Calculated properties

| compound | symmetry | case | lab value | theory | remark | result |
|---|---|---|---|---|---|---|
| LiDyO₂ | No. 62 | - | - | r2SCAN | - | formation energy per atom -3.2 eV atom⁻¹ |
| spinel zinc chromite | - | - | volume = 10.32 Å³/atom (298 K, diffraction) | HSE06 | - | mean atomic volume 10 Å³ per atom |
| CuPdAu₇ | No. 163 | - | - | LDA | - | calculated E_gap 0.0 eV |
| KScO₂ | No. 194 | (11-20) facet, film 4.8 angstroms in thickness | - | r2SCAN+D3(BJ) | - | CBM depth below vacuum 0.9 eV |
| niobium pentabromide (NbBr₅) | No. 2 | after r2SCAN+rVV10 structural relaxation | - | r2SCANh | - | calculated smallest direct gap 2.45 eV |
| ZrSiO₄(100)/Na₃OCl(110) heterojunction | - | - | - | r2SCAN+rVV10 with HSE06 band edges | - | valence band offset (ZrSiO₄ relative to Na₃OCl) -4.04 eV; conduction band offset (ZrSiO₄ relative to Na₃OCl) -1.21 eV |
| InCu₄Sn | No. 216 | - | - | r2SCAN | - | bulk resistivity at room temperature 9 micro-ohm cm |
| tantala (Ta₂O₅) | No. 59 | - | - | r2SCAN | - | hole effective mass along [001] 1.3 m₀; hole effective mass along [100] 2.4 m₀; hole effective mass along the b axis 24 m₀ |
| C₁₃H₁₆I₂N₄O | No. 2 | - | - | HSE06 | - | calculated smallest direct gap 2.75 eV; calculated energy gap including spin-orbit interaction 2.58 eV; calculated lowest direct energy gap with spin–orbit effects 2.58 eV |
| Cs₃CrH₆ | No. 225 | - | - | r2SCAN | - | maximum integrated spin magnetization within an atomic sphere 2.17 Bohr magnetons |
| amorphous Sn59Al22W19 oxide | - | - | - | r2SCAN+rVV10 | a learned potential made the glass | minimum thermal conductivity at 300 K (Cahill-Pohl model) 0.92 W m⁻¹ K⁻¹; high-T Cahill-Watson-Pohl minimum thermal conductivity 1.0 W m⁻¹ K⁻¹; longitudinal speed of sound 4.87 km/s; transverse speed of sound 2.61 km/s |
| La₂AuAs₂O | No. 12 | - | - | HSE06 + SOC | - | undoped σ/τ along the least conducting axis at 300 K 0.0031 ×10¹⁸ per Ω m s; undoped σ/τ along the least conducting axis at 600 K 0.13 ×10¹⁸ per Ω m s; undoped σ/τ along the least conducting axis at 900 K 0.59 ×10¹⁸ per Ω m s |